Simulation summary

| Formula | Space group | System | Functional | Remark | Highest zone-center phonon frequency [cm⁻¹] | experiment |
|---|---|---|---|---|---|---|
| MgTiO3 (magnesium titanium oxide) | P-1, No. 2 | - | r²SCAN | without LO-TO splitting | 865 | MgTiO3 (R-3): highest zone-centre phonon 714 cm⁻¹ (powder, 293 K, Raman spectroscopy) |
| Ga2Al2N3As | P3m1, No. 156 | - | PET-MAD-S 1.6 (machine-learned potential) | without LO-TO splitting | 705 | - |
| BaCu4As2 | Cmmm | at 5 GPa | PBEsol | without LO-TO splitting | 272 | - |
| ordered Mg0.4Cd0.6S | R3m, No. 160 | pressurized to 2 GPa | r²SCAN | without LO-TO splitting | 407 | - |
| Y-Au-Sn compound YAu4Sn | P4/mmm, No. 123 | - | PBEsol | without LO-TO splitting | 178 | - |
| Ta-Nb-Mo compound TaNb2Mo8 | C2/m, No. 12 | - | PBEsol | without LO-TO splitting | 255 | - |
| Ag2CuP2O7 | C2/c, No. 15 | - | r²SCAN | without LO-TO splitting | 1157 | - |
| AlSiAsS | P3m1, No. 156 | - | r2SCAN+rVV10 | without LO-TO splitting | 509 | - |
| Ti2TaMoNb2C6 | C2, No. 5 | -1.5% isotropic strain within the (001) plane | PBEsol | without LO-TO splitting | 728 | - |
| dhcp Pd | P63/mmc | +0.8% uniaxial strain along [11-20] | GFN1-xTB (tight binding) | without LO-TO splitting | 190 | - |
| rhombohedral Sb | R-3m | -0.5% biaxial strain in the (11-20) plane | LDA | without LO-TO splitting | 148 | unstrained Sb (R-3m): highest zone-centre phonon 150.8 cm⁻¹ (single crystal, 290 K, femtosecond pump-probe reflectivity) |
| anticotunnite Mg2Si | - | - | r²SCAN | without LO-TO splitting | 344 | Mg2Si (Fm-3m): highest zone-centre phonon 267 cm⁻¹ (at 300 K) |
| YBi2FeO6 | R3 | - | r2SCAN+U | without LO-TO splitting | 635 | - |
| MoSi2-type AlAu2 | - | - | PBEsol | without LO-TO splitting | 198 | - |
| KZnSb (potassium zinc antimonide) | P6_3/mmc, No. 194 | - | r2SCAN+rVV10 | without LO-TO splitting | 212 | - |
| Cs2Li2SiO4 | P-1, No. 2 | - | r²SCAN | without LO-TO splitting | 956 | - |